Simulation summary

1. SrAg3Ti4O12 (No. 204): r2SCAN K_0 208 GPa
2. RbPuSn2Br8 (No. 2): r²SCAN+U Bader partial charge averaged over Rb sites 0.86 e, Bader partial charge averaged over Pu sites 1.96 e, Bader partial charge averaged over Sn sites 1.21 e, Bader partial charge averaged over Br sites -0.66 e
3. Sr2GaVO6 (No. 225): r2SCAN O 2p orbital occupancy per atom 5.0, DOS-weighted average of E − E_VBM over occupied O 2p states -2.33 eV
4. Tl2UPu2S6 (No. 12): r²SCAN+rVV10 hull distance 56 meV atom⁻¹, E_coh per atom 4.89 eV/atom, crystallographic density D_x 6.95 g/cm^3, formation energy per atom including spin-orbit coupling -1.525 eV/atom
5. CeBi2O4Te (P4/mmm): r²SCAN+U Ce 5d projected DOS at the Fermi level (states/eV per Ce atom) 0.009, Ce 4f projected DOS at the Fermi level (states/eV per Ce atom) 2.26, Bi 6s projected DOS at the Fermi level (states/eV per Bi atom) 0.001, Bi 6p projected DOS at the Fermi level (states/eV per Bi atom) 0.005, O 2p projected DOS at the Fermi level (states/eV per O atom) 0.008, Te 5s projected DOS at the Fermi level (states/eV per Te atom) 0.001
6. bixbyite In2O3 (Ia-3), Sr on In's site, site 8a at 0 0 0, in the growth that favours it most: r²SCAN with HSE06 band edges formation energy at the VBM for charge state 0 2.72 eV, formation energy at the VBM for charge state -1 3.64 eV
7. TiV2W5 (No. 139): r2SCAN maximum ρλ over the transport axes 6.52 ×10⁻¹⁶ Ω m²
8. zirconium(IV) selenide (ZrSe2) (No. 186): rVV10 theoretical direct band gap 0.999 eV; vs observed: ZrSe2 (P-3m1): smallest direct gap 1.61 eV
9. M′-neodymium orthotantalate: r2SCAN tantalum electric field gradient (V_zz) -28.3 ×10²¹ V/m², η_Q(Ta) 0.25, unsigned quadrupole coupling constant (QCC) of Ta 2169 MHz, highest Ta NQR frequency 462 MHz
10. Cu5Zn2Ga (I4/mmm), +2.4% uniaxial strain along [110]: MACE-MPA-0 (machine-learned potential) atomic volume 12.9 Å³/atom
11. Y2AsTe (No. 166): PET-MAD-S 1.6 (machine-learned potential) (remark: without LO-TO splitting) highest Γ-point phonon frequency 209 cm^-1
12. SrHfO3(001)/Hf(0001) interface: r²SCAN+rVV10 with HSE06 band edges φ_Bn 1.05 eV
13. HfPd9Zn2 (No. 123): r2SCAN lattice parameter a 3.924 Å, c-axis lattice parameter 11.69 Å
14. YCuGa (No. 194): r2SCAN density of states at the Fermi energy 0.52 per eV per atom
15. HfAuZn3 (No. 62): r2SCAN Bader partial charge averaged over Hf sites 1.07 e, Bader partial charge averaged over Au sites -1.06 e, Bader partial charge averaged over Zn sites 0.00 e
16. Co2NiPtN (No. 123): r2SCAN maximum ρλ over the transport axes 14.5 ×10⁻¹⁶ Ω m², spin polarization of the current 6 %
17. HfTiMnRu (No. 99): r²SCAN+SOC net spin moment 0.17 μB per atom
18. C6H3I3 (No. 19), P = 3 GPa: rVV10 (remark: without LO-TO splitting) highest Γ-point phonon frequency 3113 cm^-1
19. hexagonal TiB2(0001)/hexagonal GaN(10-10) stack: r²SCAN+rVV10 shortest interatomic distance across the interface 2.03 Å, interfacial dipole energy 0.752 eV
20. amorphous ZrO2-SiO2 (47 mol% SiO2, balance ZrO2): r²SCAN+rVV10 (remark: a learned potential made the glass) harmonic heat capacity at 100 K 0.208 J/g·K, harmonic heat capacity at 150 K 0.322 J/g·K, harmonic heat capacity at 200 K 0.413 J/g·K, harmonic heat capacity at 250 K 0.486 J/g·K, harmonic heat capacity at 300 K 0.542 J/g·K, harmonic heat capacity at 400 K 0.622 J/g·K
21. Ti3CuGa2 (131) surface (No. 65): r2SCAN surface energy γ 1.74 J/m^2
22. P21/c Ba2TiO4(010) on Fm-3m HfO2(111): r²SCAN+rVV10 separation work 0.85 J/m^2, shortest interatomic distance across the interface 1.98 Å, interfacial dipole energy -1.70 eV
23. La3RuPd2 (No. 123): r2SCAN volume-specific absorption cross-section σ_abs/V of a small sphere in H₂O (400–700 nm) 16 μm²/μm³, volume-specific absorption cross-section σ_abs/V of a small sphere in H₂O (700–1350 nm) 5.5 μm²/μm³
24. BaMo0.25Nb0.75O3 (No. 221), disordered solid solution: r²SCAN+U mixing enthalpy ΔH_mix -49.9 meV atom⁻¹, enthalpic interaction parameter -1.332 eV per shared site, crystallographic density D_x 6.68 g/cm^3, deviation from Vegard's law, (V − V_Vegard)/V_Vegard 1.1 %
25. Y3ScO6 (No. 36), zirconium on the yttrium site (Zr_Y), site 8b, x/a = 0.2, y/b = 0.39, z/c = 0.05: r²SCAN with HSE06 band edges unpaired electron count at charge +1 0.00, unpaired electron count at charge 0 1, unpaired electron count at charge -1 0.00
26. Ag2CdSiTeSe3 (No. 8): a fit to the RPA's screening (on r²SCAN's bands) inverse screening length 1.19 Å⁻¹
27. Ca3NbO5 (No. 36): r2SCAN crystallographic density D_x 4.10 g/cm^3, E_coh per atom 6.06 eV/atom
28. Gd2TiO5 (No. 14): r²SCAN and HSE06 static k value 13.5
29. Ca4LaTe5 (No. 139): r²SCAN+rVV10 unscreened free-carrier plasma energy ħω_p 2.18 eV, minimum principal-axis bare plasma energy ħω_p,min 0.71 eV, lowest-energy plasmon 0.99 eV, interband absorption onset energy 1.42 eV, photon-energy span of the clear window above the plasmon 0.43 eV, solar energy absorption of an opaque layer 76 %
30. NbNi5 (No. 65): MACE-MPA-0 (machine-learned potential) formation enthalpy -0.19 eV/atom
31. Cu3AsS4 (No. 215): r2SCAN atomic volume 18.2 Å³/atom; vs observed: Cu3AsS4 (Pmn21): volume 18.46 Å³/atom (diffraction)
32. Hg2Ge2AsP3 (No. 5), vanadium on the germanium site: r²SCAN with HSE06 band edges transition level ε(0/-) measured from the VBM 0.46 eV, transition level ε(0/-) measured down from the CBM 0.03 eV